Formula & Space group & experiment & Functional & Remark & Result \\
\hline
CuBS$_{2}$(110) on top of Sm$_{2}$O$_{2}$S(0001) & - & - & r2SCAN+rVV10 & - & interfacial work of separation 0.442 J/m2; d$_{min}$ (film–substrate) 1.99 Å; interface dipole potential step ΔV 0.545 eV \\
AsFeMn$_{2}$ & No. 216 & - & r2SCAN & doubtful & net magnetic moment μ 0.75 Bohr magnetons per atom \\
GeO$_{2}$ & No. 62 & GeO2 (P42/mnm): volume 9.26 Å³/atom (diffraction) & r2SCAN & - & volume per atom 12.1 Å³ per atom \\
ScMg12 & I4/mmm & - & r2SCAN & - & interstitial electron count per f.u. 9.57 \\